Simulation summary

DFT (r2SCAN) run on Ba7Al4Sn9 [Fmm2] finished: volume = 34 Å³ per atom
DFT (r2SCAN) run on Ca4PS2Br [P2/m] finished: volume = 25 Å³ per atom
DFT (PBEsol) run on AlSiP [Cm] finished: volume = 20 Å³ per atom
DFT (r2SCAN) run on CaPd2AsP [I4/mmm] finished: volume = 18 Å³ per atom
DFT (PBEsol) run on MgZn3Se2Te2 [Cmm2] finished: volume = 26 Å³ per atom
MS-B86bl run on rutile titania [P42/mnm] finished: volume = 11 Å³ per atom [observed: volume 10.41 Å³/atom (diffraction)]
PET-OMAD-S (machine-learned potential) run on PtAg3 [P63/mmc], initial structure: P63/mmc finished: volume = 18 Å³ per atom